LaI2 (I4/mmm), sheet, 2 layers
functional: PBE+D3(BJ)
cleaving energy: 0.4 J m⁻²

ordered Zr₀.₇₅Hf₀.₂₅ (Pm3̄m)
functional: DFT (PBEsol)
wavenumber of the lowest-lying optical phonon at the Brillouin zone centre (negative if imaginary): 100.6 1/cm
electronic mean free path at room temperature: 2.022 nm

NaSi₂BO₆ (P4₃)
functional: r²SCAN, of the electrons alone, at long wavelengths
refr. index: 1.557
optical birefringence: 0.000

zinc-blende ZnS (F-43m), -1.5% biaxial strain in the (001) plane
functional: TPSS
average volume per atom: 20 Å3/atom
measured: unstrained ZnS (F-43m): volume = 20.51 Å³/atom (diffraction)